formula, space group, case, method, remark, calculated band gap [eV], experimental value
Ba2HgAs2, "Cmc21, #36", -2.4% biaxial strain in the (001) plane, evGW@r²SCAN, -, 0.47, -
Ba2SrO3, Immm, -, WC, -, 2.04, -
Rb2TlRuCl6, "I4/m, #87", -, HSE06, -, 2.02, -
RbUSe2F, "P21/m, #11", -, HSE06, -, 2.47, -
C4H12N2O13Si6, C2/c, -, HSE06, -, 6.81, -
Bi2Se2Te, Immm, -, HSE12, -, 1.04, "Bi2Se2Te (alloy, R-3m): band gap = 0.25 eV (ARPES at 10-80 K)"
CuGa15S16, "P3m1, #156", -, HSE06+D3, -, 0.92, -
C34H28N6O2, "P-1, #2", -, HSE06, -, 3.92, -
Ra2GdAg5S6, "C2/m, #12", -, HSE06, -, 2.30, -
Lu3FeO6, "Cmc21, #36", on the lattice of La3FeO6, r2SCAN, "doubtful: a control may not isolate what it is meant to, or may not be quite as described", 2.08, -
Li6ZnGe3Te2S8, C2, -, HSE06, -, 2.98, -
CsBi4Te6, "C2/m, #12", -, rev-vdW-DF2, -, 0.32, band gap = 0.1 eV (approximate value)
Mn3OF5, "P-1, #2", -, HSE06, -, 1.60, -
FrLiZnPo2, "I-4m2, #119", -, HISS, -, 1.54, -
Ge7STe6, "R-3m, #166", -, r²SCANh, -, 0.41, -
Fe2Pt, "C2/m, #12", at 6 GPa, PBEsol+DMFT, -, 0.00, -
Mg2In4AlZnSn4, "I222, #23", -0.5% biaxial strain in the (010) plane, r2SCAN, -, 0.00, -
delta′-SrSiO3, -, -, r2SCAN, -, 5.48, -
NiAgIn4, P4/nbm, 1 + 1 superlattice, HSE06, -, 0.00, -
Ba5Hf4O13, "I4/mmm, #139", +2% uniaxial strain along [001], HSE06, -, 5.11, -
double perovskite Ba2YBiO6, Fm-3m, -, HSE06, -, 3.86, -
Cs2MoOF5, "I4mm, #107", -2.4% biaxial strain in the (001) plane, HSE06, -, 3.27, -
Y9Mg3C2, "P-3m1, #164", -, r2SCAN, -, 0.00, -
ordered MgSn0.5Si0.5P2, "I-4, #82", "(100)-oriented surface, 11.6 Å film", r2SCAN, -, 1.36, -
SrInI3, "Cmcm, #63", -, r²SCAN+rVV10, -, 3.08, -
Y2IrAuGa4, "Amm2, #38", -, r2SCAN, -, 0.00, -
Sr2CeTi2O7, "I4/mmm, #139", -, r²SCAN+rVV10, -, 0.00, -
AuVO3, "Cmcm, #63", -, HSE06, -, 1.85, -
TlGeVTe3, "P21/m, #11", -, HSE06, -, 0.22, -
CoNiGe, "P-62m, #189", "(10-10)-oriented surface, 22.8 Å film", HSE06, -, 0.00, -
CsK2TcBr8, "P2/m, #10", -, HSE06, -, 0.77, -
HfNBr, Pmmn, -, HSE06, -, 3.23, -